| Element | Electron affinity (eV) |
|---|---|
| indium (In) | 0.38 |
| aluminum (Al) | 0.43 |